Computed values

a-Ti–Sc–Ta–O (14.8 at.% Ti, 10.4 at.% Sc, 8.4 at.% Ta and 66.3 at.% O) by r2SCAN (remark: a learned potential made the glass) => dielectric constant κ (static) 24.472
Y₂CuIn₈ (space group P4/mmm, tetragonal) by r2SCAN => yttrium 4d occupation number per atom 2.4, occupied Y 4d band center relative to the Fermi level -2.36 eV, copper 3d occupation number per atom 9.7, occupied Cu 3d band center relative to the Fermi level -3.66 eV, indium 5s occupation number per atom 1.1, occupied In 5s band center relative to the Fermi level -5.66 eV
RbCrTe₂ (space group R3m, rhombohedral) by r2SCAN with spin–orbit coupling => spin-only saturation magnetization μ₀M_s 0.29 T
Li₂O (space group Pnma, orthorhombic), uniaxially strained by +1% along [010] by PBEsol => lowest q = 0 optical phonon frequency ν_opt (minus sign if imaginary) 155.7 cm-1, average high-frequency dielectric constant 3.096, long-wavelength refractive index n_∞ averaged over polarisation directions 1.760; vs observed: unstrained Li2O (Fm-3m): electronic permittivity = 2.68 (infrared reflectivity); unstrained Li2O (antifluorite (C1), Fm-3m): refractive index = 1.644 (at 589 nm)
CaFeO₄ (space group I4₁/a, tetragonal) by r2SCAN => lowest q = 0 optical phonon frequency ν_opt (minus sign if imaginary) 120.1 cm-1
La₃Pd₄Sn₄ (space group Immm, orthorhombic) by r2SCAN (remark: elastically unstable) => second-order elastic constant C44 -1.8 GPa, second-order elastic constant C55 27.2 GPa, second-order elastic constant C66 25.5 GPa
RhAl2 (space group I4/mmm) by r2SCAN => electric field gradient V_zz at Rh -3.73 ×10²¹ V/m², Rh-site field-gradient asymmetry parameter 0.00, electric field gradient V_zz at Al -1.13 ×10²¹ V/m², Al-site field-gradient asymmetry parameter 0.00, abs(C_Q) for Al 3.99 MHz, highest ν_NQR(Al) 1.20 MHz
V₆MnCo (space group Amm2, orthorhombic) by PBEsol => formation energy from the elements -0.17 eV per atom
yttrium aluminium monoclinic (Y₄Al₂O₉) by r2SCAN => ∂E_g/∂p 33.5 meV/GPa, theoretical volume deformation potential of the band gap a_V -4.79 eV, theoretical a_V (lowest direct gap) -5.06 eV, inverse volume compressibility 143 GPa
K₂TeI₂Cl₄ (space group I4/m, tetragonal) by r2SCAN+rVV10 => effective mass of conduction electrons within the a–b plane 1.9 m₀, electron effective mass m_e* along the c direction 0.35 m₀
Ti5InGa2 (space group I4/mcm) by r2SCAN => net magnetization 0.00 μ_B/atom
CaZn₂In (space group Pmma, orthorhombic), (101) slab, a half layer of Zn termination above In by r2SCAN => electron work function 4.08 eV
ZrIrZn (space group Cmcm), (110) surface by LDA => surface energy per unit area 1.95 J m-2
ordered Ba₀.₅Ca₀.₅Mg (space group P4/mmm, tetragonal) by r2SCAN => absorptive part of the interband relative permittivity at 3 eV 5.5, absorptive part of the interband relative permittivity at 5 eV 2.2
CoPt5Ni4 (space group P4/mmm), (110) surface, 5.7 Å film by PBEsol => DOS within ~0.2 eV of E_F 1.584 states/eV per atom, spin polarization near the Fermi level -43.19 %, largest atomic spin magnetic moment 2.089 μ_B
Ca₂SiSe₄ (space group Pnma, orthorhombic) by r2SCAN+rVV10 => E_hull 8 meV/atom, atomization energy per atom 4.41 eV per atom, density 3.61 g/cc
RuRh2Pt6 (space group C2/m) by r2SCAN => bulk modulus B 259 GPa
BaSrGeO₄ (space group P2₁/m, monoclinic) by r2SCAN => electron effective mass along b 0.41 m₀, m_e* (7° from a*) 0.46 m₀, electron effective mass along a direction 7° from [001] 0.49 m₀
YScC (space group P2₁/m, monoclinic) by r2SCAN+rVV10 => electric field gradient V_zz at Y -3.30 ×10²¹ V/m², Y-site field-gradient asymmetry parameter 0.69, electric field gradient V_zz at Sc 0.87 ×10²¹ V/m², Sc-site field-gradient asymmetry parameter 0.81, abs(C_Q) for Sc 4.64 MHz, highest ν_NQR(Sc) 0.924 MHz
MnNiAs₂ (space group Pmn2₁, orthorhombic) by r2SCAN => net magnetization 0.00 μ_B/atom
Ag₄MgF₆ (space group P4/mnc, tetragonal) by r2SCAN (remark: has imaginary modes) => ε_∞ 3.20, refractive index n 1.79, n_max − n_min 0.041, normal-incidence reflectance below the band gap 0.080, optical polarizability 15.4 Å³ per formula unit, highest polar longitudinal optical phonon frequency 525 cm-1
ordered Ta₀.₅Nb₀.₅VO₃ (space group R3, rhombohedral) by r2SCAN+U => oxygen 2p occupation number per atom 5.0, occupied O 2p band center relative to the valence band maximum -6.23 eV
Si(SO₄)₂ (space group C2/m, monoclinic), calculated at 300 K by r2SCAN+rVV10 => median mean free path of heat carriers 12 nm, median speed of heat-carrying phonons 5.0 km s⁻¹, median lifetime of heat-carrying phonons 2.2 ps
Cs₃RuF₇ (space group P4/mbm, tetragonal) by HSE06 => theoretical smallest valence-to-conduction band separation at the same k-point 2.47 eV
Zr₃Ga₂N₂ (space group R3̄m, rhombohedral), (101̄4) slab by r2SCAN (remark: perhaps lowered by a distortion) => surface energy per unit area 0.98 J m-2
CaF₂(111) [Fm3̄m] on BiO₂(111) [C2/c] by r2SCAN+rVV10 with HSE06 band edges => VBO (CaF₂ − BiO₂) -2.17 eV, CBO (CaF₂ − BiO₂) 5.01 eV
BeAl₂SiN₄ (space group Pmn2₁, orthorhombic), temperature: 300 by r2SCAN => lattice thermal conductivity along the most conductive direction at 300 K (BTE, r2SCAN) 97.49 W/(m K), isotopically pure average lattice thermal conductivity at 300 K (r2SCAN, BTE) 92.14 W/(m K), four-phonon contribution to the total scattering rate of heat-carrying phonons at 300 K (BTE, r2SCAN) 1.9 %, phonon mean-free-path at a normalised accumulated thermal conductivity of 0.5 at 300 K (Peierls–Boltzmann equation, r²SCAN) 178.2 nm, lattice thermal conductivity along the a axis at 300 K from the Boltzmann transport equation with r2SCAN 80.76 W/(m K), lattice thermal conductivity along the b axis at 300 K (BTE, r2SCAN) 95.84 W/(m K)
La₂CeYN₄ (space group P2/m, monoclinic) by r2SCAN => theoretical energy band gap 0.00 eV
Ni₂CuAl₅ (space group Imm2, orthorhombic) by AM05 => DOS within ~0.2 eV of E_F 0.398 states/eV per atom
La₄GeSb₂ (space group I4̄2d, tetragonal) by r2SCAN+rVV10 => spontaneous magnetization 0.073 T, spin polarization at E_F 10 %
amorphous Si35Zr15Te50 oxide by r2SCAN+rVV10 (remark: a learned potential made the glass; this method failed its lab check; its conductivities tend to be low) => 600 K thermal conductivity by the Allen-Feldman (AF) method 0.645 W/(m K)
Pmmn Ag3Sn(100) on P63/mmc Ti2GaC(0001) by r2SCAN+rVV10 => work of separation W_sep 3.62 J m-2, closest atomic contact across the interface 2.90 Å, contact potential difference -0.317 eV